At the r2SCAN level, CaPd4Al8 in I4/mmm shows a DOS(EF) of 0.26 per eV per atom. At the r2SCAN level, Zr4NbZn5 in No. 123 (remark: elastically unstable) shows a ρ of 7.29 g/cm³. According to r2SCAN, Ca2Pd5SnGe2 in No. 127 has a mean atoms-in-molecules (AIM) charge on Ca of 1.41 e, a mean atoms-in-molecules (AIM) charge on Pd of -0.64 e, a mean atoms-in-molecules (AIM) charge on Sn of 0.44 e and a mean atoms-in-molecules (AIM) charge on Ge of -0.02 e. According to WC, TiSiO4 in Pmc21 (remark: doubtful: it includes the strain energy of another functional's geometry) has a formation energy of -2.86 eV/atom. At the HSE06 level, N on O's site next to O on N's site in Si2N2O in Cmc21 shows a metastable (0/-1) CTL above the VBM of 5.71 eV, a metastable (0/-1) CTL below the CBM of 0.90 eV, a metastable (-1/-2) CTL above the VBM of 4.34 eV and a metastable (-1/-2) CTL below the CBM of 2.27 eV. At the r2SCAN+rVV10 level, Ag3AlSe3 in No. 14 shows a shortest Al–Se bond length of 2.34 Å and a shortest Ag–Se bond length of 2.53 Å. According to r2SCAN, smithite AgAsS2 has a me* of 1.60 m_e. According to HSE06, a random substitutional alloy of Ag1.917Cu1.083PSe4 in No. 31 has a calculated band gap in the presence of spin-orbit coupling of 1.31 eV. According to r2SCAN with HSE06 band edges, Mn on In's site in In3AlP4 in P-43m has a ZPL (e⁻ capture at q = 0) of 1.40 eV. According to r2SCAN+U and HSE06, CaV2O4 in P21/c has a frequency ω of the strongest infrared-active mode of 442 cm⁻¹, an integrated molar absorption coefficient of the strongest IR band of 1044 km/mol, a total integrated IR intensity of 6159 km/mol and a frequency of the highest polar LO mode of 728 cm⁻¹. According to r2SCAN, Zn3BeO4 in Pmn21 (at 600 K) has a frequency ω at which the normalized cumulative κL of 100 nm grains reaches 50% of 84 cm⁻¹ and a frequency ω at which the normalized cumulative κL of 100 nm grains reaches 90% of 170 cm⁻¹. At the r2SCAN+rVV10 level, TaVSbTe6 in No. 143 (remark: the magnetic order is undecided) shows a largest atomic magnetic moment of 1.64 μB, a saturation magnetic polarisation Js of 0.03 T, an unsigned degree of spin polarisation at EF of 10 % and a ferromagnetic stabilization energy relative to the lowest competing magnetic order of -3 meV per magnetic atom. At the r2SCAN level, Ag7S5 in No. 12 shows a real part ε1 of the complex permittivity for 633 nm light of -1.1 and an imaginary part of the dielectric function at 633 nm of 3.0. According to vdW-DF2, rock-salt LaS has a bulk modulus K of 70 GPa. When LaS (Fm-3m) is measured, the bulk modulus is 89 GPa (powder, synchrotron X-ray diffraction in a diamond anvil cell). According to r2SCAN+rVV10 shifted to the HSE06 gap, LaGdO2Br2 in No. 99 has a real part of the refractive index at 589 nm with the electric field perpendicular to c of 2.10 and a refractive index along the c axis at 589 nm of 2.04. According to a model fitted to full electron-phonon transport (PBEsol, on bands fitted to HSE06's, with spin-orbit coupling), ZrGe2O6 in P-31m (carriers: electrons) has a maximum n-type power factor (direction-averaged, from a model fitted to full matrix elements) of 33 μW/(cm K²). At the r2SCAN level, BaCuP2O7 in No. 2 (600 K) shows a κL along a of 2.0 W/mK, a lattice thermal conductivity along the b axis of 0.73 W/mK and a κL,c of 1.1 W/mK. At the r2SCAN + spin-orbit coupling level, Tl4InCl5 in I4 shows a SOC-induced valence-band spin splitting of 3 meV, a spin-splitting parameter α of the valence band of 0.06 eV Å and a SOC-induced conduction-band spin splitting of 290 meV. According to r2SCAN shifted to the HSE06 gap, SrCa2BN3 in No. 123 has a real part of the refractive index at 589 nm with the electric field perpendicular to c of 2.24 and a refractive index along the c axis at 589 nm of 2.90. At the r2SCAN level, LaMn2Ge2 in No. 139 shows a largest atomic magnetic moment of 3.72 μB, a saturation magnetic polarisation Js of 0.00 T, an unsigned degree of spin polarisation at EF of 0.00 % and a ferromagnetic stabilization energy relative to the lowest competing magnetic order of -113 meV per magnetic atom. In the lab, it shows an ordered moment of 3.13 μB (ThCr2Si2-type tetragonal, for Mn, 28 K, powder neutron diffraction) and a saturation moment per atom of 0.62 μB (single crystal, 0 K, magnetization). According to r2SCAN, Ti6Ga2Al in No. 189 has a calculated electronic band gap of 0.00 eV. According to r2SCAN, Pb2ZrO2Se2 in No. 139 (+3% [110] uniaxial strain, lateral dimensions fixed) has a calculated direct gap Eg,dir of 2.002 eV. At the r2SCAN level, Sc3BBi in No. 65 shows a DOS(EF) of 0.47 per eV per atom. According to PBEsol, a (201) slab of Zr5N2 in No. 15 has a surface energy per unit area of 2.23 J/m2.